Simulation summary

Task: estimate the r2SCAN+rVV10 result for Mn₃As₂ (manganese arsenide) (P4₂/nmc).
Answer: maximum local moment m_max 4.20 μ_B, magnetization 0.00 T and energy of the lowest non-ferromagnetic order relative to the ferromagnetic state -385.5 meV per magnetic atom
When Mn3As2 (C2/m) is measured, the ordered moment is 4.48 μB (for Mn, give or take 0.13, the largest of four Mn sites, at 3 K, by neutron diffraction, on a powder) and the saturation moment per atom is 0.1938 μB (magnetometry).

Q: What does r2SCAN give for Ac₃EuO₄Se₂ (P3m1) (remark: the magnetic order is undecided)?
A: The maximum local moment m_max is 6.08 μ_B, the magnetization is 0.32 T, the magnitude of the spin polarization at the Fermi level is 87 % and the energy of the lowest non-ferromagnetic order relative to the ferromagnetic state is 0.0 meV per magnetic atom.

Task: estimate the r2SCAN+U result for Ca₃FeRhO₆ (calcium iron rhodium oxide) (R3̄c) (remark: the magnetic order is undecided).
Answer: maximum local moment m_max 3.94 μ_B

Task: estimate the PBE result for Ba2NiIrO6 (Fm-3m).
Answer: maximum local moment m_max 1.66 μ_B, magnetization 0.44 T and energy of the lowest non-ferromagnetic order relative to the ferromagnetic state 22 meV per magnetic atom